When Eu2HF3 (space group Pmn21) is calculated with the Hubbard-I limit (on PBEsol, with multiplets scaled to measurement), the f-ion valence in the Hubbard-I approximation is 2.
When the ytterbium aluminum carbide Yb3AlC (space group No. 221) is calculated with the Hubbard-I limit (on PBEsol, with multiplets scaled to measurement), the f-ion valence in the Hubbard-I approximation is 3 and the energy to transfer an electron from the valence band to the f shell (Hubbard-I) is 1.0 eV.
We ran the Hubbard-I limit (on PBEsol, with multiplets scaled to measurement) on the ytterbium nickel phosphide YbNi4P2 (space group No. 136) and found that its f-ion valence in the Hubbard-I approximation is 3 and its energy to transfer an electron from the valence band to the f shell (Hubbard-I) is 0.8 eV.